Crystal  Symmetry  System  Method  Remark  Result  measured
orthorhombic neodymium tritelluride (NdTe$_{3}$)  Cmcm  -  r2SCAN+rVV10  -  volumetric mass density 6.95 g/cm³; ΔE vs. competing phases -19 meV/atom; DOS at E$_{F}$ 0.20 per eV per atom  -
tetragonal P2 Si1 Sr1  I4/mcm  -  HSE06+D3  -  average volume per atom 20.0 A^3/atom  -
monoclinic Mn2 Na1 O4  Pm  -  r2SCAN+U  -  average volume per atom 10.0 A^3/atom  -
rhombohedral Ba2 Li14 Pt3  R-3m  -  DFT (r2SCAN)  -  average volume per atom 19.9 A^3/atom  -
tetragonal H9 La4  I4/mmm  -  r2SCAN+rVV10  -  net transport spin polarization along the majority-spin direction 0.0 %; square root of the Fermi-surface average of v_F² 4.21 10⁵ m/s; minimum plasma energy ħω_p over all directions 1.78 eV; ρλ product 28.6 10⁻¹⁶ Ω m²; resistivity–mean free path product along the most favorable axis 22.2 10⁻¹⁶ Ω m²; highest ρλ among the transport axes 67.5 10⁻¹⁶ Ω m²  -
rhombohedral C2 Fe3 Mn4 Zn1  R-3m  -  DFT (r2SCAN)  -  volumetric mass density 6.62 g/cm³; ΔE vs. competing phases 117 meV/atom; cohesive energy (E$_{coh}$) 4.31 eV per atom; DOS at E$_{F}$ 0.45 per eV per atom  -
triclinic Be1 F1 Li1 O4 S1  P-1  -  hybrid DFT (HSE06)  -  ΔE$_{f}$ -2.19 eV per atom  -
orthorhombic As3 Ga2 In2 P1  Pmm2  -  DFT-PBEsol  doubtful: the smearing may have much effect on the result  bulk modulus B$_{0}$ 60 GPa  -
Pt13In9  C2/m  -  r2SCAN, from the optical spectrum  -  ω$_{p}$,intra 3.46 eV  -
monoclinic Hg1 I6 Pt2  Pc  -  r2SCAN+rVV10  -  volumetric mass density 6.89 g/cm³; cohesive energy (E$_{coh}$) 2.59 eV per atom  -
monoclinic Br4 H2 Mo1 W1  C2/m  -  r2SCAN+U  -  volumetric mass density 4.84 g/cm³; ΔE vs. competing phases 179 meV/atom  -
ScBN2  P3m1  -  DFT-PBE  -  orientationally averaged effective hole mass (harmonic average) 1.004 m_e  -
rhombohedral strontium subnitride (Sr$_{2}$N)  R-3m  -  DFT (r2SCAN)  -  average volume per atom 29.8 A^3/atom  -
AgSbP2Se6  R-3  -  DFT (r2SCAN)  -  ΔE$_{f}$ -0.20 eV per atom  -
Al2InF9  P-3m1  -  WC  -  electron effective mass 0.63 m_e  -
hexagonal Mo1 P3 Ta1 W1  P-6  -  DFT-PBEsol  -  DOS near E$_{F}$ (about ±0.2 eV) 0.321 states/eV per atom; shear modulus (VRH average) 142.6 GPa; E$_{VRH}$ 356.2 GPa; elastic tensor component C$_{11}$ 349.6 GPa; elastic tensor component C$_{12}$ 132.3 GPa; elastic tensor component C$_{13}$ 180.3 GPa  -
tetragonal N1 Rb1 Sc2 Te2  P4/mmm  -  DFT (r2SCAN)  -  high-frequency relative permittivity 8.36; wavenumber of the softest optical phonon 35 cm-1; highest zone-centre vibrational frequency including the LO shift 457 cm-1; maximum principal refractive index n$_{max}$ 3.09; largest principal component of the Born dynamical charge on scandium 6.03 e  -
HfTiN2  R-3m  -  DFT (r2SCAN)  -  theoretical bandgap energy 0.00 eV  -
tetragonal Cd1 Ti1  P4/nmm  (001) in-plane biaxial strain of +2%  DFT-PBEsol  -  cell length a 2.921 Å; cell parameter along the c axis 8.670 Å; volumetric mass density 7.196 g/cm³; ⟨d$_{NN}$⟩ 2.869 Å; min. Cd–1NN distance 2.921 Å; maximum distance from Cd to its first-shell neighbors 3.088 Å  unstrained Cd1 Ti1 (B11, P4/nmm): a = 2.904, c = 8.954 Å
tetragonal Al3 Ir1 Ni1 Pt1  P4mm  -  DFT-PBEsol  -  minimum optical phonon frequency ω$_{min}$ at the Γ point (imaginary modes negative) 73.92 cm-1; e-ph resistivity at 300 K (I ∥ ab) 13.71 uOhm cm; phonon-limited resistivity along the c axis at 300 K 14.53 uOhm cm; dimensionless electron–phonon coupling λ$_{el}$-ph 0.514; electron mean free path (EMFP) at 300 K 16.02 nm  -
rhombohedral Al4 C6 Zr3  R-3m  -  DFT (r2SCAN)  -  average volume per atom 12.2 A^3/atom  Al4 C6 Zr3 (R3m): volume 11.97 Å³/atom (diffraction)
B3 beryllium telluride  -  P = 2 GPa  DFT-PBEsol  -  mean clamped-ion dielectric constant 7.683; direction-averaged n(0) 2.772; birefringence (n$_{e}$ − n$_{o}$) 0.000  BeTe (F-43m) at ambient pressure: refractive index 2.65 (at 589 nm); BeTe (zinc blende, F-43m) at ambient pressure: electronic permittivity 7 (298 K, infrared reflection)
rhombohedral K1 S2 Y1  R-3m  -  DFT-PBEsol  -  elastic tensor component C$_{33}$ 76.77 GPa; elastic tensor component C$_{44}$ 28.55 GPa; Poisson's ratio ν$_{H}$ in the Hill approximation 0.236; polycrystalline longitudinal elastic wave velocity v$_{l}$ 5.221 km s⁻¹; polycrystalline shear wave velocity 3.070 km s⁻¹; Θ$_{D}$ (elastic) 346.3 K  -
rhombohedral Ag1 F3 Mn1  R-3c  start: HSE06  G₀W₀@HSE06  -  E$_{g}$ (G0W0/HSE06) 4.78 eV; smallest same-spin direct gap from G0W0 on top of HSE06 4.86 eV; splitting between majority- and minority-spin conduction band edges in HSE06-based G0W0 0.00 eV; VBM exchange splitting ΔE$_{ex}$ (G₀W₀/HSE06) 0.00 eV  -